Calculated properties

- FeCo$_{2}$Ni (space group #123): r2SCAN formation energy per atom -0.1 eV/atom
- perovskite PrMnO$_{3}$: r2SCAN mean atomic volume 12 Å³/atom; vs lab value: volume 12.01 Å³/atom (diffraction)
- Hf3ZrRu2 (space group P4/mmm), 99Ru Mössbauer spectrum: r2SCAN ruthenium isomer shift referenced to metallic ruthenium -0.08 mm/s, Ru quadrupole coupling constant -0.03 mm/s, EFG tensor eigenvalue V$_{zz}$ for Ru -0.45 ×10²¹ V/m², asymmetry parameter η of the Ru EFG tensor 0.00
- PdPt$_{2}$Sn$_{6}$ (space group #164): r2SCAN Pd 4d projected DOS at the Fermi level (states/eV per Pd atom) 0.18, Pt 5d projected DOS at the Fermi level (states/eV per Pt atom) 0.17, Sn 5s projected DOS at the Fermi level (states/eV per Sn atom) 0.085, Sn 5p projected DOS at the Fermi level (states/eV per Sn atom) 0.22